DFT results

Formula  Space group  Method  Energy of formation [eV per atom]  lab value
NaAsSe2  P2/c  r2SCAN  -0.58  -
orthorhombic KSb  P2_12_12_1, No. 19  r2SCAN+rVV10  -0.56  KSb (P21/c): formation enthalpy -82.42 kJ/mol (298.15 K, National Bureau of Standards selected value)
BiCuS2  R-3m  r2SCAN+rVV10  -0.25  BiCuS2 (Pnma): formation enthalpy -138.2 kJ/mol (298 K, EMF)
tetragonal AuBe2N  I-42d, No. 122  r2SCAN  -0.51  -
Y2CI2  P-3m1  HSE06  -1.15  -
tetragonal TiSi3S8  P-4, No. 81  vdW-DF-cx  -0.75  -
orthorhombic Li2SrSi  Pmmn, No. 59  r2SCAN  -0.36  -
Y3Pd4  R-3  r2SCAN  -0.93  formation enthalpy -649.6 kJ/mol (powder, direct synthesis calorimetry at 1473 K)
orthorhombic RbOH·3H2O  Amm2, No. 38  r2SCAN+rVV10  -1.20  -
GeBiSbSe4  I-4m2  PBE  -0.17  -
AcSbTe4  P4mm  r2SCAN+D4  -0.80  -
rhombohedral Ba6Cr5SiO16  R3, No. 146  r2SCAN+U  -2.81  -